Simulation summary

| crystal | space group | case | functional | remark | result | experimental value |
|---|---|---|---|---|---|---|
| LiBaCaNbO5 | P4/nmm, No. 129 | - | HSE06 hybrid DFT | - | V/N 13.4 Å3/atom | - |
| KCrF6 | R-3, No. 148 | - | r²SCAN+U | - | theoretical band gap Eg 0.83 eV | - |
| KMn2VCl8 | C2/m, No. 12 | - | r²SCAN+U+rVV10 | - | electron m* (∥ a) 10 m₀; effective mass of electrons along the crystallographic b axis 15 m₀ | - |
| C22H16CoN14S2 | P-1 | - | r²SCAN+rVV10 | - | mean Bader basin volume V_Bader of Co 9.2 Å³; mean Bader basin volume V_Bader of C 9.5 Å³; mean Bader basin volume V_Bader of N 13.7 Å³; mean Bader basin volume V_Bader of H 5.5 Å³; mean Bader basin volume V_Bader of S 31.1 Å³ | - |
| CaLa2PtO6 | P21/c, No. 14 | - | r²SCAN + SOC | - | spin splitting of the valence band 0.00 meV; spin-splitting parameter α of the valence band 0.00 eV Å; spin splitting ΔCB 0.00 meV; conduction-band spin-splitting coefficient α 0.00 eV Å | - |
| NbMnGa | I4mm | - | PET-OMat-S (machine-learned potential) | - | formation enthalpy -0.13 eV/atom | - |
| Ba5B4O10F2 | C2/c, No. 15 | - | r2SCAN meta-GGA | - | single-crystal elastic constant C11 91.9 GPa; single-crystal elastic constant C12 53.3 GPa; single-crystal elastic constant C13 47.9 GPa; single-crystal elastic constant C22 125 GPa; single-crystal elastic constant C23 57.4 GPa; single-crystal elastic constant C33 94.2 GPa | - |
| Hf2Pd3Cu4 | C2/m, No. 12 | - | r2SCAN meta-GGA | - | intraband plasma frequency 3.88 eV; root-mean-square Fermi velocity 5.51 ×10⁵ m/s; ρλ 19.3 ×10⁻¹⁶ Ω m²; ħω_p,min 3.48 eV; maximum Drude plasma frequency 4.40 eV; electrical resistivity times electron mean free path (ρ·λ) for transport along the best axis 15.8 ×10⁻¹⁶ Ω m² | - |
| LaAg6Al2 | P4/mmm, No. 123 | - | r2SCAN meta-GGA | - | unscreened Drude plasma energy 4.83 eV; lowest of the three principal unscreened plasma energies 4.72 eV; energy of the lowest-lying plasmon 9.00 eV; localised surface plasmon Q factor (−ε1/ε2) for 633 nm light 0.76; percentage of solar radiation absorbed by an opaque slab 29 %; luminous transmittance of a 10 nm thick film 29 % | - |
| La5Ag4Sn | P4/mmm | - | r2SCAN meta-GGA | - | single-crystal elastic constant C11 59.3 GPa; single-crystal elastic constant C12 50.4 GPa; single-crystal elastic constant C13 50.1 GPa; single-crystal elastic constant C33 68.9 GPa; single-crystal elastic constant C44 21.6 GPa; single-crystal elastic constant C66 19.6 GPa | - |
| Mg2SnGeN4 | Pc, No. 7 | - | HSE06 hybrid DFT | - | V/N 12.7 Å3/atom | - |
| Ag2SiF6 | C2/m, No. 12 | - | r2SCAN meta-GGA | - | Vzz at the Ag nucleus 3.62 ×10²¹ V/m²; Ag-site field-gradient asymmetry parameter 0.97; Vzz at the Si nucleus 0.092 ×10²¹ V/m²; Si-site field-gradient asymmetry parameter 0.96 | - |
| α-quartz BeF2 | - | - | r2SCAN meta-GGA | - | V/N 10.9 Å3/atom | volume 11.21 Å³/atom (100 K, diffraction) |
| HfO2 | - | C diffusing interstitially, polar orthorhombic, q = -2 | RPA+ on HSE06's orbitals | In earlier runs, with structures that HSE06 relaxed itself, its barrier was 1.23 eV, so r2SCAN's may not suit this or the later methods; this method missed its lab check | migration energy along the [0 0 1] direction 1.20 eV | - |
| RhSn | P213 | - | r2SCAN meta-GGA | - | real part ε1 of the complex permittivity for 633 nm light 11; optical dielectric constant (imaginary part, 633 nm) 22 | - |
| Y3FeB7 | Cmcm, No. 63 | - | r2SCAN meta-GGA | - | μ0M 0.054 T; degree of spin polarisation at the Fermi energy -10 % | - |
| AsSeBr | P21/m, No. 11 | - | CAM-B3LYP | - | theoretical minimum direct energy gap 3.949 eV | - |
| Rb2CuAuO4 | Amm2, No. 38 | - | SCAN0 | doubtful: it includes the strain energy of another functional's geometry | RbCuO2–RbAuO2 mixing energy (Cmcm endmembers as reference) 12.94 meV per atom | - |
| CoFe2 | Cmcm, No. 63 | - | DFT (PBEsol) | doubtful | aggregate compressional wave velocity VP 7.288 km/s; speed of sound (shear waves, polycrystal) 4.100 km/s; θD from the mean sound velocity 627.1 K | - |
| YMgCu | C2/m, No. 12 | - | r2SCAN meta-GGA | - | single-crystal elastic constant C46 2.5 GPa | - |
| Y3NiAl | Pnma, No. 62 | - | r2SCAN meta-GGA | - | imaginary part of the dielectric constant due to interband transitions at 0.5 eV 53; imaginary part of the dielectric constant due to interband transitions at 0.75 eV 48; imaginary part of the dielectric constant due to interband transitions at 1 eV 46; imaginary part of the dielectric constant due to interband transitions at 1.25 eV 32; imaginary part of the dielectric constant due to interband transitions at 1.5 eV 23; imaginary part of the dielectric constant due to interband transitions at 2 eV 16 | - |
| Ca3SiN3F | C2/c, No. 15 | - | r2SCAN meta-GGA | - | energy above the hull (EAH) 0.0 meV per atom; cohesive energy (E_coh) 5.18 eV/atom; mass per unit volume 3.18 g/cm³ | - |
| KZn4P3 | R-3m, No. 166 | P_i | r²SCAN with HSE06 band edges | further charges may be stable | acceptor ionization energy (1−/0) 0.01 eV; E_CBM - E(1−/0) 1.19 eV | - |
| Cu12Al3Ge | P4/mmm | - | r2SCAN meta-GGA | - | DOS(EF) 0.28 per eV per atom | - |